Computed values

Compound & Space group & Case & lab value & Method & Atomic volume [Å³ per atom] \\
\hline
PbO₂ (lead(IV) oxide) & #62 & - & PbO2 (P42/mnm): volume = 13.87 Å³/atom (diffraction) & DFT (r2SCAN) & 13.4 \\
WTaSi₄ & #129 & - & - & DFT (r2SCAN) & 13.9 \\
Ruddlesden-Popper SrLa2Al2O7 & I4/mmm & - & - & DFT (r2SCAN) & 12.1 \\
Ga₄PN₂Sb & #115 & - & - & PBEsol+D3(BJ) & 16.6 \\
Sc8Zr & Fmm2 & - & - & DFT (r2SCAN) & 24.8 \\
Al₇Ga₂Y₃ & #65 & - & - & DFT (r2SCAN) & 19.8 \\
Sn₆Fe₆Y & #71 & - & Sn6Fe6Y (Cmcm): volume = 17.15 Å³/atom (diffraction) & DFT (r2SCAN) & 17.5 \\
RhNi₅MnTa & #47 & ε_[010] = +1.6%, uniaxial & - & SCAN & 12.0 \\
ordered MoPdGe₀.₅Si₀.₅ & #26 & - & - & hybrid DFT (HSE06) & 14.5 \\
Au₂Ni₅FeN₂ & #139 & - & - & PET-OMat-S (machine-learned potential) & 11.4 \\
PtBaP & #187 & - & - & hybrid DFT (HSE06) & 24.1 \\
AuMg₂F₆ & #136 & - & - & DFT (r2SCAN) & 12.3 \\
HfMnAl2 & Cmcm & - & - & DFT (r2SCAN) & 16.5 \\
VNbC & #156 & - & - & DFT (r2SCAN) & 12.5 \\
Zn₆Co₅Mn & #65 & - & - & PET-OMat-S (machine-learned potential) & 12.2 \\
Ga3Sb(NO2)4(NO3)16 & I-4 & - & - & HSE06+D3 & 13.4 \\